First-principles data

At the r2SCAN+rVV10, for the best-conducting or the mean polarisation level, LiTlSb2 (lithium thallium antimonide) (Pmmm, #47) shows an energy of the lowest plasmon for the best-conducting or the mean polarisation of 11.93 eV.
In the lab, Lu (P63/mmc) shows a bulk modulus of 48 GPa (293 K, adiabatic). According to PBEsol, lutecium (P63/mmc, #194) has a bulk modulus of 50 GPa.
At the r2SCAN level, NaHf4OsBi2 intermetallic (I4/mcm, #140) shows a volume of 22.3 Å³ per atom.
At the r2SCAN level, NaTa2Se4 (sodium tantalum selenide) (Imm2, #44) shows a magnetic moment of 0.00 μB per atom.
At the PBE level, WFe2 (P63/mmc) shows a volume of 12.2 Å³ per atom.
In the lab, Sc (P63/mmc) shows a C13 of 29.4 GPa (295 K, measured values compiled by Hearmon), a C33 of 106.9 GPa (hcp, single crystal, 298 K), a C44 of 27.2 GPa (α, close-packed hexagonal, single crystal, 300 K), a Poisson's ratio of 0.279 (polycrystal, 295 K), a longitudinal speed of sound of 5.57 km/s and a transverse speed of sound of 3.07 km/s (polycrystal, transducer transit time). At the PBE level, alpha-scandium shows an elastic constant C13 of 30.44 GPa, an elastic constant C33 of 99.57 GPa, an elastic constant C44 of 27.94 GPa, a Poisson's ratio (Hill average) of 0.269, a longitudinal speed of sound in a polycrystal of 5.633 km/s and a transverse speed of sound in a polycrystal of 3.165 km/s.
Experiment gives CrF3 (rhombohedral, R-3c) a density of 3.8 g/cm³. At the r2SCAN+U level, chromium trifluoride (Im-3, #204) shows a density of 3.64 g/cm³ and an energy above competing phases of 11 meV/atom.
According to HSE06, LiTlCu2S2 (P4/nmm) has a calculated least direct gap of 1.41 eV.
At the PBE+D3(BJ) level, a freestanding sheet of TaSeS (R3m, #160) (layer number N = 1) shows a cleavage energy of 0.54 J/m².
According to PBEsol, HfRuNiSi2 (I-4m2) has an elastic constant C33 of 354.6 GPa, an elastic constant C44 of 93.71 GPa, a Drude plasma energy (mean over directions) of 4.661 eV, a Drude plasma energy (in the basal plane) of 3.991 eV, a Drude plasma energy (along c) of 5.771 eV and a resistivity times mean free path, ρλ (mean over directions) of 12.43 10⁻¹⁶ Ω m².
At the r2SCAN, from the optical spectrum level, Sc3CoC4 (scandium cobalt carbide) (Immm, #71) shows a plasma energy of the free electrons of 3.18 eV.
At the r2SCAN level, cadmium hafnate (R3c, #161) shows a density of 8.82 g/cm³ and a cohesive energy of 5.96 eV/atom.
At the HSE06 level, As2O2Cl6 (P21/c, #14) shows a calculated band gap of 4.10 eV.
According to HSE06, Rb3TlF6 (Fm-3m) has a calculated least direct gap of 6.01 eV.
Experimentally, undoped TiO2 (rutile, P42/mnm) has a band gap of 3.0 eV (bulk). At the HSEsol level, a substitutional H impurity at the O site in rutile titania (P42/mnm, #136) (sublattice concentration 1/16) shows a calculated widest gap near the Fermi level of 2.613 eV, a calculated gap between filled and empty levels of 0.290 eV, a net spin moment of the cell of 1 μB and a largest spin moment on one atom of 0.279 μB.
At the AMSET (r2SCAN's bands fitted to HSE06's, with spin-orbit coupling) level, CuBe2BS4 (I-42m) (temperature: 300, bands: hse06, carriers: holes, doping: 19) shows a rate at which polar phonons scatter holes in the pure crystal at 300 K of 13.6 per ps and a Seebeck coefficient with 10¹⁹ holes per cm³ at 300 K by AMSET of 462 μV/K.
At the r2SCAN level, BaSi2As2Te2 (Cccm, #66) shows a formation energy of -0.57 eV per atom.
According to MACE-MPA-0 (machine-learned potential), SiGe (P-3m1, #164) (ε_[0001] = +3.6%, uniaxial) has a volume of 22.4 Å³ per atom.
Measurements on unstrained Al (Fm-3m) find a plasma energy of 14.98 eV and a product of resistivity and mean free path of 7.6 10⁻¹⁶ Ω m² (single crystal, by Fuchs' model, residual resistivity against thickness). According to r2SCAN, aluminium (ε_[110] = -1%, uniaxial) has a density of states within about 0.2 eV of the Fermi level of 0.346 states/eV per atom, a mean Fermi velocity of 15.41 10⁵ m/s, a Drude plasma energy (mean over directions) of 12.38 eV, a resistivity times mean free path, ρλ (mean over directions) of 5.322 10⁻¹⁶ Ω m², an energy relative to the unstrained cell of 0.966 meV/atom and a uniaxial stress, positive in tension of -1.537 GPa.
At the r2SCAN+U level, Ni6MnO7 (nickel manganese oxide) (R-3m, #166) shows a largest atomic moment of 4.18 μB.
According to an optimally tuned hybrid, (C4H5O2N3)(NH3) (P1, #1) has a calculated band gap of 5.45 eV.
At the PBEsol level, Ti2Ga intermetallic (P63/mmc, #194) shows a calculated band gap of 0.00 eV.
According to r2SCAN, Na2AgLuCl6 (sodium silver lutetium chloride) (P21/c, #14) has a magnetic moment of 0.00 μB per atom.
According to r2SCAN+D4, tetragonal silicon(IV) sulfide (I-42d, #122) has a magnetic moment of 0.00 μB per atom.
At the the RPA on the volume (on PBEsol's orbitals) level, inverse perovskite barium lithium fluoride shows a volume by the RPA of 12.64 Å³ per atom.
At the r2SCAN+U level, Li5Ni2F12 (lithium nickel fluoride) (R3, #146) shows a density of 3.48 g/cm³.
According to r2SCAN, PdSe2I (Pmma, #51) has a density of 6.43 g/cm³, a cohesive energy of 2.82 eV/atom and a states at Fermi level of 0.33 per eV per atom.
At the r2SCAN level, rock-salt scandium monoantimonide shows a phonon-limited resistivity at 300 K of 16.4 μΩ cm.
At the r2SCAN+rVV10 level, boric oxide (P32, #145) shows a lowest optical vibration at Γ of 49 cm⁻¹ and a highest vibration at Γ, with the longitudinal shift of 1575 cm⁻¹.
At the r2SCAN level, RuP2O7 (P21, #4) shows a largest atomic moment of 1.13 μB, a magnetisation of 0.00 T and a lead of parallel spins over the best other order of -16 meV per magnetic atom.
According to r2SCAN+rVV10, Ba5CdSb2 (I4/mcm) has a density of 5.44 g/cm³, an energy above competing phases of 54 meV/atom, a cohesive energy of 3.13 eV/atom and a states at Fermi level of 0.46 per eV per atom.
When Be4TeO7 (F-43m) is measured, the density is 4.2 g/cm³ (cubic, powder, measured density). At the r2SCAN level, Be4TeO7 (F-43m, #216) shows a density of 4.20 g/cm³, an energy above competing phases of -62 meV/atom and a cohesive energy of 5.47 eV/atom.